Calculated properties

SevenNet-l3i5 (machine-learned potential) run on rhombohedral SiC (R-3m, No. 166), -0.8% uniaxial strain along [11-20] finished: lowest Γ-point phonon frequency excluding acoustic modes (imaginary reported as negative) = 230.1 1/cm
rigid-ion Morse (force field) run on rhombohedral SrAl2ZrO6 (strontium aluminum zirconium oxide) (R32, No. 155) finished: lowest Γ-point phonon frequency excluding acoustic modes (imaginary reported as negative) = -227.7 1/cm
DFT-LDA run on L12 TiPd3 (Pm-3m) finished: lowest Γ-point phonon frequency excluding acoustic modes (imaginary reported as negative) = 146.6 1/cm
DFT (PBE) run on orthorhombic Ga (Cmce, No. 64) finished: lowest Γ-point phonon frequency excluding acoustic modes (imaginary reported as negative) = 68.95 1/cm
MACE-MPA-0 (machine-learned potential) run on BaPbHf2O6 (Amm2) finished: lowest Γ-point phonon frequency excluding acoustic modes (imaginary reported as negative) = -28.33 1/cm
PBE+D3 run on zinc blende AlAs (F-43m, No. 216), +1.6% uniaxial strain along [001] finished: lowest Γ-point phonon frequency excluding acoustic modes (imaginary reported as negative) = 348.1 1/cm
PET-OMat-S (machine-learned potential) run on hexagonal La-Ag compound LaAg2 (P6/mmm, No. 191) finished: lowest Γ-point phonon frequency excluding acoustic modes (imaginary reported as negative) = 74.59 1/cm
DFT (PBEsol) run on cubic Cs2GeCl6 (Fm-3m, No. 225) finished: lowest Γ-point phonon frequency excluding acoustic modes (imaginary reported as negative) = 49.73 1/cm, average lattice thermal conductivity at 300 K = 0.509 W/(m·K), mean phonon thermal conductivity κ_ph at 300 K, excluding phonon-isotope scattering = 0.513 W/(m·K)
DFT (PBEsol) run on Ga2AlN3 (P3m1) finished: lowest Γ-point phonon frequency excluding acoustic modes (imaginary reported as negative) = 121.5 1/cm, direction-averaged optical dielectric constant = 5.418
GFN1-xTB (tight binding) run on tetragonal Ge3C (P-4m2, No. 115) finished: lowest Γ-point phonon frequency excluding acoustic modes (imaginary reported as negative) = 77.81 1/cm
DFT (PBEsol) run on wurtzite ZnSe (P63mc, No. 186), at 0.5 GPa finished: lowest Γ-point phonon frequency excluding acoustic modes (imaginary reported as negative) = 53.02 1/cm, average lattice thermal conductivity at 300 K = 16.54 W/(m·K), κ_L (⊥ c, 300 K) = 16.21 W/(m·K), c-axis κ_lat at 300 K = 17.20 W/(m·K), mean phonon thermal conductivity κ_ph at 300 K, excluding phonon-isotope scattering = 17.27 W/(m·K) [lab value: ZnSe (F-43m): thermal conductivity 0.2 W/(cm K) (300 K, n-type, approximate); ZnSe (F-43m) at ambient pressure: thermal conductivity 19 W/(m K) (300 K), thermal conductivity 18 W/(m K) (300 K, CVD material)]
DFT (PBEsol) run on trigonal Ag-Cu-Al compound AgCuAl (P3m1, No. 156) finished: lowest Γ-point phonon frequency excluding acoustic modes (imaginary reported as negative) = 83.14 1/cm, ρ_ab (phonon-limited, 300 K) = 7.082 micro-ohm cm, phonon-limited resistivity along the c axis at 300 K = 5.952 micro-ohm cm, λ_ep = 0.334, electronic MFP λ_e (T = 300 K) = 14.59 nm
r2SCAN meta-GGA run on hexagonal TiMoN2 (titanium molybdenum nitride) (P-6m2, No. 187) finished: lowest Γ-point phonon frequency excluding acoustic modes (imaginary reported as negative) = 239.2 1/cm
PET-MAD-S 1.6 (machine-learned potential) run on trigonal Al3PAsSb (P3m1, No. 156), at 2 GPa finished: lowest Γ-point phonon frequency excluding acoustic modes (imaginary reported as negative) = 57.10 1/cm
DFT (PBEsol) run on MgCdBeS3 (P3m1) finished: lowest Γ-point phonon frequency excluding acoustic modes (imaginary reported as negative) = 41.24 1/cm, direction-averaged optical dielectric constant = 5.181, average lattice thermal conductivity at 300 K = 6.068 W/(m·K), κ_L (⊥ c, 300 K) = 7.344 W/(m·K), c-axis κ_lat at 300 K = 3.515 W/(m·K), mean phonon thermal conductivity κ_ph at 300 K, excluding phonon-isotope scattering = 6.227 W/(m·K)
PET-MAD-S 1.6 (machine-learned potential) run on L12 Ni3Si, +0.8% uniaxial strain along [111] finished: lowest Γ-point phonon frequency excluding acoustic modes (imaginary reported as negative) = 204.0 1/cm
PET-OMAD-S (machine-learned potential) run on hexagonal YCaGeH (P-6m2, No. 187) finished: lowest Γ-point phonon frequency excluding acoustic modes (imaginary reported as negative) = 103.8 1/cm
PET-OMat-S (machine-learned potential) run on rhombohedral HfTiGe (hafnium titanium germanide) (R3m, No. 160) finished: lowest Γ-point phonon frequency excluding acoustic modes (imaginary reported as negative) = 153.5 1/cm
DFT-LDA run on tetragonal Rh-Cu-Al compound Rh2CuAl (P4/mmm, No. 123) finished: lowest Γ-point phonon frequency excluding acoustic modes (imaginary reported as negative) = 96.77 1/cm
DFT (PBEsol) run on hexagonal Co2PBr (P-6m2, No. 187) finished: lowest Γ-point phonon frequency excluding acoustic modes (imaginary reported as negative) = 55.26 1/cm
DFT (PBEsol) run on TaNbMo2 (Fm-3m) finished: lowest Γ-point phonon frequency excluding acoustic modes (imaginary reported as negative) = 190.2 1/cm, λ_ep = 0.264, electronic MFP λ_e (T = 300 K) = 16.41 nm
DFT (PBEsol) run on trigonal HfWC (hafnium tungsten carbide) (P3m1, No. 156) finished: lowest Γ-point phonon frequency excluding acoustic modes (imaginary reported as negative) = 118.2 1/cm
PET-OMat-S (machine-learned potential) run on V3CdN (Pm-3m) finished: lowest Γ-point phonon frequency excluding acoustic modes (imaginary reported as negative) = 128.3 1/cm
PET-MAD-S 1.6 (machine-learned potential) run on rhombohedral GaBP2 (R3m, No. 160) finished: lowest Γ-point phonon frequency excluding acoustic modes (imaginary reported as negative) = 134.9 1/cm
DFT (PBEsol) run on rhombohedral AlLaO3, at 12 GPa (remark: doubtful: the differences between the cells may be largely numerical noise or rounding) finished: lowest Γ-point phonon frequency excluding acoustic modes (imaginary reported as negative) = 27.89 1/cm
DFT (PBEsol) run on cubic AuNi2Si (gold nickel silicide) (Fm-3m, No. 225) finished: lowest Γ-point phonon frequency excluding acoustic modes (imaginary reported as negative) = 170.0 1/cm
DFT (PBEsol) run on gamma-TiAl (P4/mmm), at 4 GPa finished: lowest Γ-point phonon frequency excluding acoustic modes (imaginary reported as negative) = 283.9 1/cm, ρ_ab (phonon-limited, 300 K) = 15.55 micro-ohm cm, phonon-limited resistivity along the c axis at 300 K = 28.83 micro-ohm cm, λ_ep = 0.431, electronic MFP λ_e (T = 300 K) = 5.361 nm [lab value: TiAl (phase not stated) at ambient pressure: resistivity 48.5 μΩ cm (fused sample)]
MACE-MPA-0 (machine-learned potential) run on tetragonal ZrHfBSi (P4/mmm, No. 123) finished: lowest Γ-point phonon frequency excluding acoustic modes (imaginary reported as negative) = 91.85 1/cm
DFT (PBEsol) run on orthorhombic CsO (cesium oxide) (Immm, No. 71), +1.2% biaxial strain in the (001) plane finished: lowest Γ-point phonon frequency excluding acoustic modes (imaginary reported as negative) = 67.03 1/cm
DFT (PBEsol) run on cubic La-Zn compound LaZn (Pm-3m, No. 221), -1% biaxial strain in the (110) plane finished: lowest Γ-point phonon frequency excluding acoustic modes (imaginary reported as negative) = 120.0 1/cm
DFT (PBEsol) run on tetragonal CaC2 (calcium carbide) (I4/mmm, No. 139) finished: lowest Γ-point phonon frequency excluding acoustic modes (imaginary reported as negative) = 233.7 1/cm
DFT (PBEsol) run on AlB2-type ScB2 finished: lowest Γ-point phonon frequency excluding acoustic modes (imaginary reported as negative) = 426.3 1/cm, ρ_ab (phonon-limited, 300 K) = 7.458 micro-ohm cm, phonon-limited resistivity along the c axis at 300 K = 8.712 micro-ohm cm, λ_ep = 0.303, electronic MFP λ_e (T = 300 K) = 13.80 nm [lab value: resistivity 55 μΩ cm (293 K, approximate, read from a figure)]